First-principles data

With AM05, we obtain for intermetallic Pd2CuGa in P4/mmm a volume of 13.5 Å³/atom.
Calculations on intermetallic Ta8Ni in I4/mmm with r2SCAN yield a volume of 17.2 Å³/atom.
Calculations on the ytterbium iron germanide YbFe4Ge2 in P42/mnm with r2SCAN yield a volume of 15.2 Å³/atom. As measured, it has a volume of 14.47 Å³/atom (diffraction).
Calculations on the tin lead silicide Sn2Pb3Si3 in Amm2 with SevenNet-l3i5 (machine-learned potential) yield a volume of 32.5 Å³/atom.
Calculations on the barium hafnium copper arsenide BaHfCuAs3 in Cmcm with r2SCAN yield a volume of 24.0 Å³/atom.
Calculations on SnSe2O6 in P21/c with SCAN+rVV10 yield a volume of 14.6 Å³/atom.
Calculations on intermetallic AlInCu in Ima2 with PBEsol yield a volume of 16.9 Å³/atom.
With r2SCAN, we obtain for the gallium phosphide GaP in P63/mmc a volume of 16.9 Å³/atom. Measurements on GaP (F-43m) find a volume of 20.24 Å³/atom (diffraction).
With PET-OMat-S (machine-learned potential), we obtain for Hf5MnCo4 in P4/mmm a volume of 15.7 Å³/atom.
With r2SCAN, we obtain for Pd5Sn in C2/m a volume of 15.7 Å³/atom.
With r2SCAN, we obtain for KIn2F7 in Immm a volume of 14.7 Å³/atom. Measurements on KIn2F7 (P21/m) find a volume of 14.44 Å³/atom (diffraction).
With r2SCAN, we obtain for Ta3Pb in I-42m (-4.5% biaxial strain in the (110) plane) a volume of 19.4 Å³/atom.